DFT results

Q: What does PBE+D3(BJ) give for a 2D sheet of CdI2-type magnesium iodide (space group P-3m1, No. 164) (number of layers: 3)?
A: The cleavage energy is 0.23 J/m².

Task: estimate the HSE result for chalcopyrite lithium gallium telluride (space group I-42d, No. 122).
Answer: calculated band gap 2.52 eV
Experiment gives it a band gap of 2.41 eV (chalcopyrite, single crystal, 298 K).

Task: estimate the GGA-PBEsol result for monoclinic Au2In2O3S3 (space group C2, No. 5) (+2% biaxial (100) strain at constant perpendicular cell length).
Answer: calculated smallest direct gap 0.636 eV

Q: What does PET-OMAD-S (machine-learned potential) give for Sc2InYN4 (space group R-3m)?
A: The lowest optical phonon at the zone centre (negative if imaginary) is 101.2 cm⁻¹, the mean lattice thermal conductivity at 300 K is 9.431 W/(m K), the lattice thermal conductivity across the c axis at 300 K is 10.58 W/(m K), the lattice thermal conductivity along the c axis at 300 K is 7.129 W/(m K) and the mean lattice thermal conductivity at 300 K with a single isotope of each element is 9.435 W/(m K).

Q: What does r²SCAN give for monoclinic GaPd2LiO6 (space group C2, No. 5)?
A: The density is 5.59 g/cm³ and the cohesive energy is 4.11 eV/atom.

Task: estimate the GGA-PBE result for alpha-Sn (space group Fd-3m) (+1% biaxial strain in the (001) plane, other dimensions held) (remark: without LO-TO splitting).
Answer: highest zone-center phonon 178 cm⁻¹
When Sn (diamond cubic (alpha-Sn), Fd-3m) is measured, the highest zone-centre phonon is 198 cm⁻¹ (film, 300 K, Raman spectroscopy).

Task: estimate the r²SCAN result for LaNi2Bi2 (space group P4/nmm).
Answer: formation energy -0.43 eV per atom

Q: What does r²SCAN give for LaMnSiN (space group P4/nmm)?
A: The density is 6.05 g/cm³, the energy above competing phases is 27 meV/atom, the cohesive energy is 5.18 eV/atom and the states at Fermi level is 0.17 per eV per atom.